Simulation summary

[HSE06] CoSc2SnO6 (R3): size of the largest magnetic moment inside any cobalt atomic sphere = 2.62 μB
[HSE06] Mn3Ti5O16 (Cm): size of the largest magnetic moment inside any manganese atomic sphere = 2.65 μB
[HSE06] Sr2CrO4Cl (Pbcm): size of the largest magnetic moment inside any chromium atomic sphere = 0.77 μB
[HSE06] LaMgMnSnO6 (Pc): size of the largest magnetic moment inside any manganese atomic sphere = 3.28 μB
[HSE06] Sr2VO(PO4)2 (Cc): size of the largest magnetic moment inside any vanadium atomic sphere = 0.74 μB
[HSE06] CuCrW2O8 (C2/c): size of the largest magnetic moment inside any chromium atomic sphere = 2.44 μB
[HSE06] Sr2RuN2 (C2/m): size of the largest magnetic moment inside any ruthenium atomic sphere = 0.85 μB, size of the largest magnetic moment inside any nitrogen atomic sphere = 0.21 μB
[HSE06] NaSrFeH6 (F-43m): size of the largest magnetic moment inside any iron atomic sphere = 0.86 μB
[HSE06] CaCdUF8 (I-4m2): size of the largest magnetic moment inside any uranium atomic sphere = 1.72 μB
[HSE06] TaS2 (P63/mmc): size of the largest magnetic moment inside any tantalum atomic sphere = 0.38 μB
[HSE06] PbV6O11 (Cc): size of the largest magnetic moment inside any vanadium atomic sphere = 1.51 μB
[HSE06] KMnO2 (P21/m): size of the largest magnetic moment inside any manganese atomic sphere = 3.29 μB
[HSE06] orthorhombic gadolinium orthochromite: size of the largest magnetic moment inside any gadolinium atomic sphere = 6.87 μB, size of the largest magnetic moment inside any chromium atomic sphere = 2.41 μB [experiment: ordered moment = 2.36 μB (for Cr, 20 K, neutron powder diffraction)]
[HSE06] Fe3TiSn2(PO4)6 (R3): size of the largest magnetic moment inside any iron atomic sphere = 4.07 μB, size of the largest magnetic moment inside any tin atomic sphere = 0.23 μB, size of the largest magnetic moment inside any oxygen atomic sphere = 0.12 μB
[HSE06] SrCoF4 (I41/a): size of the largest magnetic moment inside any cobalt atomic sphere = 2.59 μB
[HSE06] Hf4TiN4 (I4/m): size of the largest magnetic moment inside any titanium atomic sphere = 0.47 μB
[HSE06] Na6TlBr8 (Fm-3m): size of the largest magnetic moment inside any thallium atomic sphere = 0.27 μB
[HSE06] C5H4CuN2O4 (P21/c): size of the largest magnetic moment inside any copper atomic sphere = 0.77 μB
[HSE06] Co4Nb2O9 (P-3c1): size of the largest magnetic moment inside any cobalt atomic sphere = 2.61 μB [experiment: ordered moment = 2.82 μB (for Co, at 5 K, by neutron diffraction, on a single crystal)]
[HSE06] La3Th2UN6 (C2/m): size of the largest magnetic moment inside any uranium atomic sphere = 0.94 μB
[HSE06] MgGaVO4 (Imma): size of the largest magnetic moment inside any vanadium atomic sphere = 1.51 μB
[HSE06] Na3CoCr3O8 (R-3m): size of the largest magnetic moment inside any chromium atomic sphere = 2.45 μB, size of the largest magnetic moment inside any cobalt atomic sphere = 1.17 μB
[HSE06] LiMg2HgF8 (Cmmm): size of the largest magnetic moment inside any mercury atomic sphere = 0.36 μB, size of the largest magnetic moment inside any fluorine atomic sphere = 0.16 μB
[HSE06] cupric selenate (P-1): size of the largest magnetic moment inside any copper atomic sphere = 0.77 μB [experiment: CuSeO4 (Pnma): ordered moment = 0.9 μB (for Cu, give or take 0.1, at 7.2 K, by neutron diffraction, on a powder)]